{"formula": "CaMg3Si4O12", "sg": "C2, monoclinic", "xc": "r²SCAN", "bulk modulus [GPa]": 104}
{"formula": "Ca3BCNCl2", "sg": "Pnma, orthorhombic", "case": "absolute temperature 600 K", "xc": "r²SCAN", "cubic anharmonic force as a percentage of the harmonic force at classical thermal displacements": 24, "four-phonon percentage of the total scattering rate of heat-carrying phonons": 20, "tunnelling contribution as a percentage of thermal conductivity": 27}
{"formula": "RhSF", "sg": "P3m1, trigonal", "xc": "r2SCAN+rVV10", "average on-site IFC (Rh) [N/m]": 335, "average on-site IFC (S) [N/m]": 254, "average on-site IFC (F) [N/m]": 83}
{"formula": "ZrRhIrSn", "sg": "F-43m, cubic", "xc": "r²SCAN", "number of 4d electrons per zirconium atom in filled states": 2.9, "occupied Zr 4d band centre relative to EF [eV]": -3.64, "number of 4d electrons per rhodium atom in filled states": 8.5, "occupied Rh 4d band centre relative to EF [eV]": -3.03, "number of 5d electrons per iridium atom in filled states": 8.1, "occupied Ir 5d band centre relative to EF [eV]": -3.42}
{"formula": "T′-lanthanum cuprate", "xc": "HSE06", "position of the strongest Raman peak (HSE06) [cm^-1]": 462, "absolute Raman efficiency of the dominant line above 50 cm⁻¹ at the HSE06 level [10⁻⁹ per cm and steradian]": 102.1, "total Raman scattering efficiency above 50 cm⁻¹ (HSE06, LO modes excluded) [10⁻⁹ per cm and steradian]": 204.8, "strongest-peak-to-total Raman area ratio A_peak/A_total (HSE06) [%]": 50, "highest Γ-point phonon frequency without LO–TO splitting (HSE06) [cm^-1]": 505, "lab value": "La2CuO4 (Cmce): highest zone-centre phonon 684 cm⁻¹ (10 K, infrared reflectance with Kramers-Kronig analysis)"}
{"formula": "Ti2Ru2Si", "sg": "P21/m, monoclinic", "xc": "r²SCAN", "calculated density [g/cm3]": 7.69, "energy relative to competing phases [meV per atom]": 27, "atomisation energy per atom [eV/atom]": 6.20, "electronic density of states at the Fermi level N(EF) [per eV per atom]": 0.19}
{"formula": "RhAuAl2", "sg": "Amm2", "xc": "r²SCAN", "number of 4d electrons per rhodium atom in filled states": 8.5, "occupied Rh 4d band centre relative to EF [eV]": -3.46, "number of 5d electrons per gold atom in filled states": 9.6, "occupied Au 5d band centre relative to EF [eV]": -5.67, "number of 3p electrons per aluminum atom in filled states": 2.2, "occupied Al 3p band centre relative to EF [eV]": -4.59}
{"formula": "barium tantalum oxynitride", "sg": "P4/mmm, tetragonal", "case": "electrons in the conduction band", "xc": "r2SCAN + SOC", "remark": "The undoped crystal's own electrons and holes change the coefficient by 10 μV/K or more up to 10¹⁹ per cm³ at 900 K, and the second set's often at heavier doping and lower temperature too. Those values hang on the gap, and on giving electrons and holes the same relaxation time. r2SCAN usually makes a gap too narrow. HSE06 gives these bands a gap of 1.43 eV", "thermopower S with 1e+18 carriers/cm³ at 900 K [μV K⁻¹]": -177, "thermopower S with 1e+19 carriers/cm³ at 900 K [μV K⁻¹]": -408, "thermopower S with 1e+20 carriers/cm³ at 900 K [μV K⁻¹]": -251, "thermopower S with 1e+21 carriers/cm³ at 900 K [μV K⁻¹]": -111}